Table 2. First ionisation energy of some elements
Element	IE (eV)
technetium	7.12
ruthenium	7.36
rhodium	7.46
palladium	8.34